First-principles data

HSE gives In3AlAs4 (I-42m) a volume of 27 Å³ per atom.
HSE gives pyrochlore Y2V2O7 a volume of 11 Å³ per atom.
TM predicts that MgB2GeO6 (R-3) (at 8 GPa) has a volume of 8 Å³ per atom.
r²SCAN predicts that Ca2GaAlO5 (Cmc21) has a volume of 11 Å³ per atom.
GGA-PBEsol predicts that Pb5S2Se2Te (R3m) (+2% uniaxial strain along [0001]) has a volume of 28 Å³ per atom.
MACE-MPA-0+D3(BJ) (machine-learned potential) predicts that Rb2NaAgTiTe4 (C222) has a volume of 35 Å³ per atom.
HSE gives FeCoNi (Pnma) (remark: doubtful) a volume of 12 Å³ per atom.
GGA-PBEsol gives KLiMgS2 (I-4m2) a volume of 22 Å³ per atom.
Experiment gives CeS (Fm-3m) a volume of 24.11 Å³/atom (diffraction). r²SCAN gives rock-salt cerium monosulfide a volume of 23 Å³ per atom.
GGA-PBEsol predicts that TlVF6 (R-3) has a volume of 18 Å³ per atom.
r²SCAN+rVV10 gives SrY2Te4 (Pnma) a volume of 34 Å³ per atom.
r²SCAN predicts that Mn3RuN (Pmmm) has a volume of 12 Å³ per atom.
r²SCAN gives CoPdNi4 (P4mm) a volume of 11 Å³ per atom.
r²SCAN predicts that K2AcLaO4 (P2/m) has a volume of 19 Å³ per atom.
r²SCAN gives Ti6NiZn5 (Immm) a volume of 15 Å³ per atom.
Measurements on unstrained Si (Ia-3) find a volume of 18.26 Å³/atom (diffraction). r²SCAN predicts that BC8 elemental silicon (+1.2% uniaxial strain along [001]) has a volume of 19 Å³ per atom.